Calculated properties

[r2SCAN+rVV10] tetragonal rubidium indium antimonide (RbInSb2) (space group #138): net magnetic moment = 0.00 μB/atom
[r²SCAN] tetragonal strontium rhodium boride (SrRh2B2) (space group #139): volume = 16.0 Å³/atom; vs observed: SrRh2B2 (Fddd): volume = 15.02 Å³/atom (diffraction)
[GGA-PBE] orthorhombic potassium platinum phosphide (K2PtP2) (space group #63): formation energy = -0.35 eV/atom
[r²SCAN] LaMn2Al2 (space group I4/mmm): largest atomic moment = 3.93 μB, magnetisation = 0.00 T, size of the spin polarisation at Fermi level = 0.0 %, lead of parallel spins over the best other order = -166.8 meV per magnetic atom